Calculations on AuNi6Fe2 in C2/m, monoclinic with r2SCAN meta-GGA yield an iron 3d density of states at the Fermi energy per eV per iron atom of 0.48, a nickel 3d density of states at the Fermi energy per eV per nickel atom of 0.77 and a gold 5d density of states at the Fermi energy per eV per gold atom of 0.17. With r2SCAN meta-GGA, we obtain for tin gallium zinc aluminum oxide glass (Ga/(Sn+Ga+Zn+Al) = 0.26, Zn/(Sn+Ga+Zn+Al) = 0.21, Al/(Sn+Ga+Zn+Al) = 0.13) (remark: a learned potential made the glass) an ε_s of 13.2. With PET-OMat-S (machine-learned potential), we obtain for La2CuAsS5 in Ima2 (remark: without LO-TO splitting) a highest-frequency Γ mode without LO–TO splitting of 366 1/cm. Calculations on Na2Ta2SeS3 in P3m1 with r2SCAN meta-GGA yield a hole effective mass m_h* in the (001) plane of 0.79 mₑ and a hole effective mass along the c axis of 0.46 mₑ. Calculations on GaCuPdNi in F-43m, cubic with r2SCAN meta-GGA yield a mean Ni Bader volume of 11.9 Å3, a mean Pd Bader volume of 15.8 Å3, a mean Cu Bader volume of 11.0 Å3 and a mean Ga Bader volume of 11.6 Å3. Calculations on GaCdPS in R3m, rhombohedral with r2SCAN meta-GGA yield a m_e* (DOS) of 0.13 mₑ, a 300 K effective density of conduction-band states N_C of 1.2e+18 per cm³, a spacing of the two lowest CBs of 0.88 eV, a hole effective mass m_h* of 0.48 mₑ, a hole DOS mass m_dh of 1.2 mₑ and an effective density of states for holes at T = 300 K of 3.1e+19 per cm³. Calculations on HgRuZr2 in P4/mmm, tetragonal with r2SCAN meta-GGA (remark: without LO-TO splitting) yield a highest-frequency Γ mode without LO–TO splitting of 219 1/cm. Calculations on AlPd6Sb in P4/mmm, tetragonal with HSE06 hybrid DFT yield a computed VBM–CBM gap of 0.00 eV. Calculations on neutral sulfur on the carbon site in Sc4MgC2S in P-6m2, hexagonal (32-atom cell, μ_i = μ_i(pure element)) with DFT (PBEsol) yield a formation energy of -2.48 eV. With vdW-DF2, we obtain for Bi4Te4SeS in P2/m, monoclinic a formation enthalpy of -0.30 eV atom⁻¹. Calculations on Tl6MnBr8 in Fm-3m with r²SCAN+U+rVV10 yield a formation enthalpy of -0.97 eV atom⁻¹. Calculations on CdI2Cl8 in C2/c, monoclinic with r²SCAN+rVV10 yield a main component V_zz of the EFG tensor at Cd of -7.27 ×10²¹ V/m², an EFG asymmetry (Cd) of 0.07, a main component V_zz of the EFG tensor at I of -176 ×10²¹ V/m², an EFG asymmetry (I) of 0.05, a magnitude of the I quadrupole coupling constant of 2931 MHz and a highest pure quadrupole resonance frequency of iodine of 879 MHz. Calculations on TlCu2Gd2 in Cmmm, orthorhombic with r2SCAN meta-GGA yield a modulus of elasticity in shear of 28 GPa and a Young's modulus of elasticity of 73 GPa. With r²SCAN+rVV10, we obtain for Cmcm TiSi2 (001) on top of Cmce P (010) a minimum atom–atom distance between film and substrate of 2.18 Å and a dipole potential step across the interface of -0.133 eV. With DFT-LDA, we obtain for VMo2NbC4 in Cmmm a density of electronic states g(E) within roughly 0.2 eV on either side of the Fermi level of 0.527 states/eV per atom. With r2SCAN meta-GGA, we obtain for zinc-blende indium(III) arsenide an average volume per atom of 28.5 A^3/atom. Experimentally, InAs (F-43m) has a volume of 27.79 Å³/atom (diffraction). With r2SCAN meta-GGA, we obtain for LiBeBO3 in P-1 a C11 of 267 GPa, a C12 of 87.7 GPa, a C13 of 68.6 GPa, a C22 of 307 GPa, a C23 of 52.5 GPa and a C33 of 97.6 GPa. Calculations on Hg4SSeTe2 in I-4 with MACE-MPA-0 (machine-learned potential) yield a lowest zone-center optical phonon frequency (negative if imaginary) of 19.88 1/cm. Calculations on Pd2Mg3Ca2 in C2/m, monoclinic with r2SCAN meta-GGA yield a calcium 3d density of states at the Fermi energy per eV per calcium atom of 0.53 and a palladium 4d density of states at the Fermi energy per eV per palladium atom of 0.11. Calculations on Al (111)/SiO2 (100) (rutile type) with r²SCAN+rVV10 (remark: this method failed its lab check) yield a W_sep of 0.27 J/m², an effective work of adhesion min(W_sep, 2γ_metal) of 0.27 J/m² and a θ_c of 137 degrees. Experiment gives Al on SiO2 a work of adhesion of 0.844 J/m² (1073 K, liquid metal, in high vacuum, sessile drop). With r²SCAN+rVV10, we obtain for titanium aluminum zirconium oxide glass (Al/(Ti+Al+Zr) = 0.32, Zr/(Ti+Al+Zr) = 0.29) (remark: a learned potential made the glass) a volumetric mass density of 4.241 g/cc, a Young's modulus of elasticity of 135.906 GPa, an average number of nearest neighbors per cation of 5.567, a mean bond length of 1.970 Å and a formation energy relative to the pure elements of -3.378 eV atom⁻¹. Calculations on AlY7 in Fm-3m, cubic with r2SCAN meta-GGA yield a shortest Y–Al distance of 3.52 Å and a shortest Y–Y distance of 3.52 Å. Calculations on Pt3Ba4 in I-43d, cubic with r2SCAN meta-GGA yield a density of electronic states at ε_F of 0.49 per eV per atom. Calculations on ZrSe2S in P21/m with r²SCAN+SOC (remark: The undoped crystal's own electrons and holes change the coefficient by 10 μV/K or more up to 10¹⁸ per cm³ at 600 K and up to 10¹⁹ at 900 K, and the second set's often at heavier doping and lower temperature too. Those values, of which some even have their sign reversed, hang on the gap, and on giving electrons and holes the same relaxation time. r2SCAN usually makes a gap too narrow. HSE06 gives these bands a gap of 1.25 eV) yield a Seebeck coefficient at zero doping and 600 K with 1/τ(E) ∝ DOS(E) of -676 μV/K and a Seebeck coefficient at zero doping and 900 K with 1/τ(E) ∝ DOS(E) of -476 μV/K. Calculations on Zn6FeMn in P4/mmm, tetragonal with r2SCAN meta-GGA yield an ε_2 at 3 eV excluding the intraband (Drude) term of 12 and an ε_2 at 5 eV excluding the intraband (Drude) term of 10. With r²SCAN+rVV10, we obtain for V2Ba3Se3S4 in P63, hexagonal an average volume per atom of 27.2 A^3/atom. With SevenNet-0 (machine-learned potential), we obtain for cadmium pyroantimonate in C2/m, monoclinic (remark: without LO-TO splitting) a highest-frequency Γ mode without LO–TO splitting of 786 1/cm. Calculations on the (011) Cr3B4 surface in Immm, orthorhombic (Cr-terminated, with Cr and B beneath and, on the other side, Cr-terminated, with B beneath) with r2SCAN meta-GGA yield an average surface formation energy of 3.31 J/m² and a mean tensile surface stress averaged over in-plane directions of -0.2 N/m. With r2SCAN meta-GGA, we obtain for Sb-121 Mossbauer data on Rh6La3Sb2 in Im-3m, cubic a δ(Sb) relative to InSb of 1.56 mm/s, a Sb Mössbauer quadrupole coupling constant e²qQ of 11.05 mm/s, a main component V_zz of the EFG tensor at Sb of -25.2 ×10²¹ V/m² and an EFG asymmetry (Sb) of 0.00. With r²SCAN+rVV10, we obtain for K2ZnN4 in Pbam, orthorhombic a Wulff-averaged surface energy of 0.31 J/m², a largest {hkl} Wulff area fraction of 35 %, a Wulff shape flatness of 1.36, a particle elongation (Gibbs–Wulff construction) of 1.06, a degree of sphericity of the equilibrium crystal habit of 0.86 and a nanoparticle formation energy (size 5 nm) of -0.088 eV atom⁻¹. Calculations on AlGa3P2Sb2 in Pmm2, orthorhombic with DFT-LDA yield a VRH shear modulus G of 41.51 GPa, a Young's modulus E in the Hill approximation of 103.9 GPa, a ν (Hill average) of 0.251, a theoretical Vickers hardness (H_v, empirical model) of 6.268 GPa and a polycrystalline longitudinal sound velocity of 5.121 km s⁻¹. Calculations on FeCu3Na4O8 in R-3m, rhombohedral with r2SCAN meta-GGA yield a maximum local magnetic moment of 3.94 μ_B, a magnetisation μ_0M of 0.00 T and an E(lowest non-FM order) − E(FM) of -3 meV per magnetic atom.